DFT results

crystal & space group & system & theory & computed VBM–CBM gap [eV] & experimental value \\
\hline
In2TlAl2Sb5 & Imm2 & at 3 GPa & r²SCAN0 & 1.61 & - \\
CsTl2ScCl6 & R-3 & - & hybrid DFT (HSE06) & 4.96 & - \\
Pb2SnSe3 & P-3m1 & - & WC & 0.00 & Pb2SnSe3 (alloy, Fm-3m): band gap 0.1 eV (film, doped, 2 K, infrared Landau-level magneto-spectroscopy) \\
Y2RuIn8 & P4/mmm & - & DFT (r2SCAN) & 0.00 & - \\
UCo2Ni2Sn & Imm2 & periodic 1/1 multilayer & WC & 0.00 & - \\
Rb4NaCe3Te8 & R-3m & - & hybrid DFT (HSE06) & 0.00 & - \\
Ti2Ta4Al3C3 & C2/c & - & DFT (r2SCAN) & 0.00 & - \\
Ce2MgPd3Si4 & P-4m2 & - & hybrid DFT (HSE06) & 0.00 & - \\
NiTe & P4/nmm & - & r²SCAN+rVV10 & 0.00 & - \\
Ti2O3F2 & Cmmm & - & r²SCAN+rVV10 & 3.05 & - \\
Tl3Al7S12 & P2_1 & - & DFT (r2SCAN) & 3.08 & - \\
CaLaAgSe3 & P2_1/m & - & OFR2 & 1.05 & - \\
TiRhCu2Ni2 & Imm2 & - & DFT (LDA) & 0.00 & - \\
MnFe2Si & Fm-3m & shear strain of +1.2% between the [110] and [001] directions & PBEsol+DMFT & 0.00 & - \\
AgSbF6 & R-3 & pressure: 6 GPa & DFT (r2SCAN) & 2.18 & - \\
(010) Nb2IrPdSi2 surface & Pmc2_1 & 14.6-Å-thick slab & hybrid DFT (HSE06) & 0.00 & - \\